Calculated properties

| Formula | Symmetry | System | Theory | V/N [Å³/atom] | measured |
|---|---|---|---|---|---|
| BiIr2Lu2 | I4/mmm | - | r²SCAN+rVV10 | 23 | - |
| InAuMg2 | F-43m | - | r²SCAN | 19 | - |
| Rb2NaBiF6 | Fm-3m | - | r²SCAN+rVV10 | 18 | volume = 18.24 Å³/atom (diffraction) |
| ZrMnLi2F8 | I-4 | - | PBE+U | 11 | - |
| TiP-type zirconium monoarsenide | - | - | WC | 20 | volume = 20.16 Å³/atom (diffraction) |
| SnHgSr | P63mc | - | r²SCAN | 29 | - |
| Cs3LaCl6 | R3 | - | r²SCAN0 | 42 | - |
| Ag2Au | R-3m | - | GGA-PBEsol | 17 | - |
| Na2Li3AuS3 | C2/m | - | r²SCAN | 19 | - |
| MnCu2Sb | R-3m | - | r²SCAN | 16 | - |
| GaCaSiH | P4/nmm | - | r²SCAN | 17 | GaCaSiH (P3m1): volume = 17.26 Å³/atom (diffraction) |
| SnCaCs2H6 | P4mm | - | r²SCAN | 21 | - |
| ZnAu3 | P4/mbm | - | r²SCAN | 17 | ZnAu3 (Cmce): volume = 16.26 Å³/atom (diffraction) |
| Ca3NSb | Pm-3m | -2% biaxial strain in the (111) plane | PBE+D4 | 22 | unstrained Ca3NSb (Pm-3m): volume = 22.87 Å³/atom (diffraction) |
| hexagonal molybdenum monophosphide | - | -0.75% uniaxial strain along [1-100] | PET-OMAD-S (machine-learned potential) | 14 | unstrained MoP (P-6m2): volume = 14.35 Å³/atom (diffraction) |
| LiC8I | P3 | - | r²SCAN+rVV10 | 13 | - |